Values from experiment

composition & method & cell volume [Å³] \\
\hline
BiAu2 (Fd-3m, Z = 8) & experiment & 504 \\
ZnP2 (primitive tetragonal, P41212, Z = 8, X-ray diffraction) & experiment & 482 \\